Calculated properties

NbNi2TeSe in Pnma | r2SCAN+rVV10 | wavelength (dip in reflectance): 520 nm | reflectance (dip in reflectance): 43 %
brookite TiO2 in Pbca, +0.75% biaxial strain in the (001) plane | GFN1-xTB (tight binding) | volume: 9.7 Å³ per atom [experimental value: unstrained TiO2 (Pbca): volume 10.72 Å³/atom (diffraction)]
La-Pd-Cu-Zn compound LaPdCuZn in R3m | GGA-PBEsol | density of states within about 0.2 eV of the Fermi level: 0.604 states/eV per atom | mean Fermi velocity: 4.897 10⁵ m/s | shear modulus (Hill average): 31.07 GPa | Young's modulus (Hill average): 82.88 GPa | elastic constant C11: 141.2 GPa | elastic constant C12: 66.31 GPa
Ta-Nb-W-Mo compound Ta3NbW2Mo2 in Pmm2 | r2SCAN+rVV10 | density of states within about 0.2 eV of the Fermi level: 0.693 states/eV per atom
NiPt2Se6 in C2/m, at 300 K | r2SCAN+rVV10 | frequency below which heat is carried (50%): 51 cm-1 | frequency below which heat is carried (90%): 100 cm-1
thallium iron bromide Tl3Fe2Br8 in P1 | HSE | sizes of the largest moments within atomic spheres (Fe): 3.91 μB | sizes of the largest moments within atomic spheres (Br): 0.14 μB
Re2PCl13 in P21/m | HSE | calculated least direct gap: 2.79 eV
Pd-In-Al compound Pd3InAl in P21/m | r²SCAN | quadrupole coupling size (Al): 11.0 MHz | highest NQR line (Al): 3.25 MHz
SiC2N4 in Pn-3m, (001) plane strained biaxially by +3% | CHGNet 0.3.0 (machine-learned potential) | volume: 21.2 Å³ per atom
rubidium tetraperoxoniobate in I-42m, p-type conduction | HSE06 + SOC (remark: The holes are so heavy that they may hop rather than move in bands, which the calculation assumes) | Seebeck coefficient at 300 K (doping 1e+18 per cm³): 747 μV/K | Seebeck coefficient at 300 K (doping 1e+19 per cm³): 549 μV/K | Seebeck coefficient at 300 K (doping 1e+20 per cm³): 350 μV/K | Seebeck coefficient at 300 K (doping 1e+21 per cm³): 153 μV/K
Sc-Ta-Fe compound Sc2TaFe in P4mm | r²SCAN | volume: 19.3 Å³ per atom
Cu2NiV3(PO4)6 in P1 | r2SCAN+U | elastic constant (C11): 180 GPa | elastic constant (C12): 125 GPa | elastic constant (C13): 89.9 GPa | elastic constant (C22): 196 GPa | elastic constant (C23): 100 GPa | elastic constant (C33): 207 GPa
AgMg(110) deposited on molybdenum disilicide-type MoSi2(110) | r2SCAN+rVV10 | work of separation: 2.15 J/m² | work of adhesion (at most twice the metal's surface energy): 2.15 J/m² | contact angle: 14 degrees | spacing: 2.34 Å
Ti-Nb-Ga compound Ti3NbGa2 in P4/mmm | r²SCAN | plasma frequency: 3.75 eV | rms Fermi velocity: 3.46 ×10⁵ m/s | resistivity times mean free path: 12.7 ×10⁻¹⁶ Ω m² | lowest plasma frequency: 1.83 eV | highest plasma frequency: 4.41 eV | resistivity times mean free path along best axis: 9.40 ×10⁻¹⁶ Ω m²
yttrium copper silicide YCu4Si3 in P4/mmm | r²SCAN | colour CIELAB (L*): 70 | colour CIELAB (a*): 7 | colour CIELAB (b*): 4 | colour CIELAB (C*): 8
Ca6As2PS in P21/c | r2SCAN+rVV10 | mean Bader charge (Ca): 1.39 e | mean Bader charge (As): -2.22 e | mean Bader charge (P): -2.21 e | mean Bader charge (S): -1.69 e